DFT results

r2SCAN+rVV10 gives C20H28N8Na2NiO6 (space group P-1) an effective density of valence states at 300 K of 1.1e+21 per cm³, a distance to the next valence band of its spin of 0.47 eV and a distance to the valence top of the other spin of 0.21 eV. r²SCAN predicts that a dilute Cu solute in Y3Ag2Al7 (space group R-3m, rhombohedral) (remark: it replaces Ag) has a heat of solution at saturation of 0.13 eV and a change of volume of -6.1 Å³ per solute atom. r2SCAN+rVV10 shifted to the HSE06 gap gives C17H9Cl2NO3Zn (space group P-1, triclinic) a theoretical onset above band gap of 0.16 eV, an onset of direct absorption at 10 per μm of 2.39 eV, a direct absorption at 589 nm of 0.00 per μm and an efficiency of an ideal solar cell 0.5 μm thick by direct absorption of 13.6 %. r2SCAN+rVV10 and r2SCAN predicts that Ca2ZnSb2 (space group Cmc2_1, orthorhombic) (remark: signs depend on the cell's orientation) has a piezoelectric strain coefficient (d15) of -0.9 pC/N, a piezoelectric strain coefficient (d24) of -10.5 pC/N, a piezoelectric strain coefficient (d31) of -12.1 pC/N, a piezoelectric strain coefficient (d32) of -24.9 pC/N and a piezoelectric strain coefficient (d33) of 65.7 pC/N. r2SCAN+U+rVV10 gives AgVP2Se6 (space group P1) a bulk modulus of 31 GPa. r2SCAN+rVV10 predicts that P-4m2 AlInAs2(100) [zincblende (110)] on Cmcm NaAlF4(010) has a work of separation of 0.195 J/m², a shortest distance across of 3.16 Å and an interface dipole of 0.251 eV. r²SCAN gives Ba2MgO3 (space group Immm) (remark: doubtful: two programs disagree under PBEsol) a volume of 17.0 Å³ per atom. r2SCAN shifted to the HSE06 gap predicts that Rb2Pb3O6 (space group C2/m, monoclinic) has a refractive index at long wavelengths of 2.16, an electronic permittivity of 4.65, a refractive index at 589 nm of 2.68, a birefringence at long wavelengths of 0.273, a birefringence at 589 nm of 0.846 and an onset of direct absorption at 1 per μm of 2.26 eV. r2SCAN+SOC gives KMnF3 (space group I4/mcm) a magnetic anisotropy constant of 0.0016 MJ/m³ and a magnetic anisotropy energy of 0.0007 meV per magnetic atom. r2SCAN+rVV10 predicts that Na3La3UTe8 (space group R-3m, rhombohedral) has a nearest neighbours (U–Te) of 3.10 Å, a nearest neighbours (La–Te) of 3.22 Å and a nearest neighbours (Na–Te) of 3.23 Å. HSE predicts that Cu2GeS2Se (space group Imm2, orthorhombic) (-1% biaxial strain in the (001) plane) has a theoretical smallest direct gap of 0.806 eV, an energy relative to the unstrained cell of 1.155 meV/atom and a mean in-plane stress, positive in tension of -0.943 GPa. r²SCAN predicts that famatinite Cu3SbS4 (space group I-42m) has a zero point swelling of 0.66 % of volume, a volume at 300 K of 19.62 Å³/atom, a density at 300 K of 4.66 g/cm³, a static bulk modulus of 76 GPa, a bulk modulus at 0 K of 74 GPa and a bulk modulus at 300 K of 72 GPa. Measurements on Cu3SbS4 (I-42m) find a volume of 19.49 Å³/atom (diffraction) and a density of 4.635 g/cm³ (famatinite, 300 K). r2SCAN+SOC gives holes in rhombohedral elemental bismuth (space group R-3m, rhombohedral) (remark: The undoped crystal's own electrons and holes change the coefficient by 10 μV/K or more up to 10¹⁹ per cm³ at 300 K, up to 10²⁰ at 600 K and up to 10²⁰ at 900 K, and the second set's often at heavier doping and lower temperature too. Those values, of which some even have their sign reversed, hang on the overlap, and on giving electrons and holes the same relaxation time. r2SCAN can close a real gap. HSE06 gives these bands no gap) a highest power factor over relaxation time (with a coefficient of at least 100 microvolt per K, 300 K) of 62 ×10¹⁰ W/(m K² s). r²SCAN gives SrIr2B2 (space group Fddd, orthorhombic) (+4.5% biaxial strain in the (001) plane) a longest distance from B to its first shell of neighbours of 2.196 Å and a strain normal to the (001) plane of -4.456 %. r²SCAN gives TiVGeC (space group P6_3mc, hexagonal) (remark: the magnetic order is undecided) a net moment of 0.12 μB per atom. r2SCAN+rVV10 predicts that C2/m TaSb2(10-1) on R3m GeTe(11-20) (remark: this method failed a lab check: work of separation) has a work of separation of 0.51 J/m². r2SCAN+SOC predicts that BaP8 (space group P-1, triclinic) (remark: The undoped crystal's own electrons and holes change the coefficient by 10 μV/K or more up to 10¹⁸ per cm³ at 900 K, and the second set's often at heavier doping and lower temperature too. Those values hang on the gap, and on giving electrons and holes the same relaxation time. r2SCAN usually makes a gap too narrow. HSE06 gives these bands a gap of 1.44 eV) has a undoped conductivity over relaxation time (600 K) of 0.00043 ×10¹⁸ per Ω m s and a undoped conductivity over relaxation time (900 K) of 0.020 ×10¹⁸ per Ω m s. r²SCAN gives Zr2CuSb3 (space group P-4m2) a superconducting gap of 0.019 meV, a London penetration depth of 65 nm, a coherence length of 4100 nm, a Sommerfeld coefficient with phonon enhancement of 7.5 mJ/(K² mol of formula units), a states of both spins at Fermi level of 0.39 per eV per atom and a plasma energy of 3.6 eV. r2SCAN+rVV10 gives WTe2 (space group Pmn21) an electrons per atom (filled shells, W 5d) of 5.1, a band centre from the Fermi level (filled shells, W 5d) of -2.77 eV, an electrons per atom (filled shells, Te 5s) of 1.8, a band centre from the Fermi level (filled shells, Te 5s) of -11.51 eV, an electrons per atom (filled shells, Te 5p) of 4.1 and a band centre from the Fermi level (filled shells, Te 5p) of -3.29 eV. r²SCAN predicts that the vacancy-hydrogen pair (Va_{N}–H_{i}) in wurtzite gallium mononitride has a metastable transition level above valence band (+1/0) of 1.49 eV. r²SCAN predicts that Nb2Ir2GaBi (space group I-42d, tetragonal) has a quadrupole coupling size (Ga) of 3.66 MHz, a highest NQR line (Ga) of 1.83 MHz, a field gradient Vzz (Bi) of 3.87 ×10²¹ V/m², a field gradient's asymmetry (Bi) of 0.00, a quadrupole coupling size (Bi) of 39.5 MHz and a highest NQR line (Bi) of 6.58 MHz. DD-RSH-CAM with spin-orbit coupling gives ilmenite-type CuVO3 (space group R-3, rhombohedral) a theoretical excess of the least direct gap over the band gap by DD-RSH-CAM of 0.02 eV. HSE predicts that the hydrogen-hydrogen pair (H_{i}–H_{i}) in sinoite (disilicon dinitride oxide) has a net spin moment (charge +2) of 0 μB and a net spin moment (charge 0) of 0 μB. r²SCAN gives BaSrHfFePN2H (space group P4/nmm, tetragonal) a theoretical band gap of 0.00 eV. r²SCAN predicts that Ag2In6Sn (space group C2/m, monoclinic) has a field gradient Vzz (Ag) of 1.48 ×10²¹ V/m², a field gradient's asymmetry (Ag) of 0.57, a field gradient Vzz (Sn) of 10.0 ×10²¹ V/m² and a field gradient's asymmetry (Sn) of 0.33. r²SCAN predicts that CrNi2Ir (101) (space group I-4m2, tetragonal) (top layer a half-occupied layer of Ni, then Ni and Ir and, on the other side, top layer a half-occupied layer of Ni, then Cr) has a mean surface energy of 2.75 J/m² and a mean tensile surface stress averaged over directions of 1.1 N/m. r²SCAN gives Ca12Zn5In (101) (space group Immm, orthorhombic) (top layer Zn, then Ca) a work function of 3.01 eV. r²SCAN gives Na5PuO4 (space group C2/m, monoclinic) a mean electron mass of 0.65 electron masses. r²SCAN gives Ni16GeP5 (space group P-1) an electrons per atom (filled shells, Ni 3d) of 8.9, a band centre from the Fermi level (filled shells, Ni 3d) of -2.20 eV, an electrons per atom (filled shells, Ge 4s) of 1.4, a band centre from the Fermi level (filled shells, Ge 4s) of -10.47 eV, an electrons per atom (filled shells, Ge 4p) of 3.3 and a band centre from the Fermi level (filled shells, Ge 4p) of -4.93 eV. GGA-PBEsol predicts that Mo4N2H (space group R3m, rhombohedral) has an energy of formation of -0.38 eV per atom. r²SCAN gives LaPdPtZn2 (space group Imm2) a states at the Fermi level of 0.48 per eV per atom. HSE gives Sc2AlN3 (space group I4/mmm, tetragonal) (+1.5% uniaxial strain along [001]) a lowest optical phonon at the zone centre (negative if imaginary) of 98.16 cm⁻¹.